Calculated properties

According to r2SCANh, NiO [No. 225] has a calculated least direct gap of 4.38 eV, a density of 6.88 g/cm³ and an energy above competing phases of -117 meV/atom. When NiO (Fm-3m) is measured, the density is 6.809 g/cm³ (bunsenite, X-ray). When NiO (R-3m) is measured, the band gap is 3.86 eV (powder, diffuse reflectance).